Calculated properties

- rhombohedral In2MnPbI6 (R3): r2SCAN+U+rVV10 largest sphere-integrated spin magnetisation 4.60 μB
- cubic RuBiK2O6 (Fm-3m): MACE-MPA-0 (machine-learned potential) formation energy per atom -1.28 eV atom⁻¹
- tetragonal Ga5IrSc (P4/mmm): PET-OMat-S (machine-learned potential) lowest ω_opt(Γ) (< 0 if imaginary) 83.43 cm^-1
- DyZnGa (P63/mmc): DFT-r2SCAN (remark: metallic, and in good metals electrons carry most of the heat) K/μ 1.29, longitudinal acoustic velocity 4.49 km/s, v_t 2.77 km/s, average elastic wave velocity v_m 3.06 km/s, θ_D 336 K, minimum lattice thermal conductivity κ_min 0.76 W m-1 K-1
- LaPtH5 (C2/c): DFT-r2SCAN bare plasma frequency ω_pl 1.61 eV, √⟨v_F²⟩ 3.44 ×10⁵ m/s, product of resistivity and mean free path 74.5 ×10⁻¹⁶ Ω m², lowest plasma frequency ω_p 1.18 eV, ω_p,max 2.10 eV, resistivity scaling figure of merit ρλ for the best axis 61.5 ×10⁻¹⁶ Ω m²
- Cd2PdCl6 (C2/c): r2SCAN+rVV10 mean Bader basin volume V_Bader of Cd 17.3 Å3, mean Bader basin volume V_Bader of Pd 20.8 Å3, mean Bader basin volume V_Bader of Cl 29.3 Å3
- monoclinic Sn6As2Se3S (C2/m): r2SCAN+rVV10 imaginary part of the interband dielectric function at 0.5 eV 55, imaginary part of the interband dielectric function at 0.75 eV 13, imaginary part of the interband dielectric function at 1 eV 7.7, imaginary part of the interband dielectric function at 1.25 eV 9.8, imaginary part of the interband dielectric function at 1.5 eV 20, imaginary part of the interband dielectric function at 2 eV 50
- monoclinic PmPr2Cs3S6 (C2/m), Pm on the Pr site (Pm_Pr), defect formation energy minimized over growth conditions: r2SCAN+rVV10 with HSE06 band edges formation energy ΔE_f with the Fermi level at the center of the bandgap 0.00 eV
- (102) tetragonal Tc2Nb surface (I4/mmm): DFT-r2SCAN workfunction 4.48 eV
- hexagonal ordered GaTe0.5S0.5 (P-6m2), P3m1 site ordering, fraction of unlike pairs = 0%: DFT (LDA) formation energy per atom -0.45 eV atom⁻¹
- monoclinic C10H6N2O4Se2 (P21/c): r2SCAN+rVV10 mean atomic volume 11.6 Å³ per atom [experiment: volume = 12.38 Å³/atom (293 K, diffraction)]
- FeNiAl12 (Amm2): DFT-r2SCAN NN Fe–Al separation 2.40 Å, NN Ni–Al separation 2.45 Å
- tetragonal GaAu3Sr (I4mm): DFT-PBEsol mean atomic volume 21.6 Å³ per atom
- hexagonal ordered Ba0.5Sr0.5In3 (P-6m2): DFT-r2SCAN mean Bader basin volume V_Bader of Ba 28.9 Å3, mean Bader basin volume V_Bader of Sr 22.1 Å3, mean Bader basin volume V_Bader of In 32.5 Å3
- monoclinic VCs2Se2S (C2/m): r2SCAN+rVV10 shifted to the HSE06 gap calculated blueshift of the absorption onset from the bandgap 0.14 eV, direct absorption edge (α = 10 μm⁻¹) 3.21 eV, absorption coefficient at 589 nm from direct transitions 0.00 per μm, theoretical maximum power conversion efficiency of a 0.5 μm thick solar cell from direct absorption 11.2 %
- orthorhombic Ru2BiO7 (I212121): r2SCAN+DMFT at 600 K, paramagnetic largest equal-time local moment ⟨m_z²⟩^(1/2) from dynamical mean-field theory (DMFT) 1.85 μB, E_g (DMFT, paramagnetic) 0.0 eV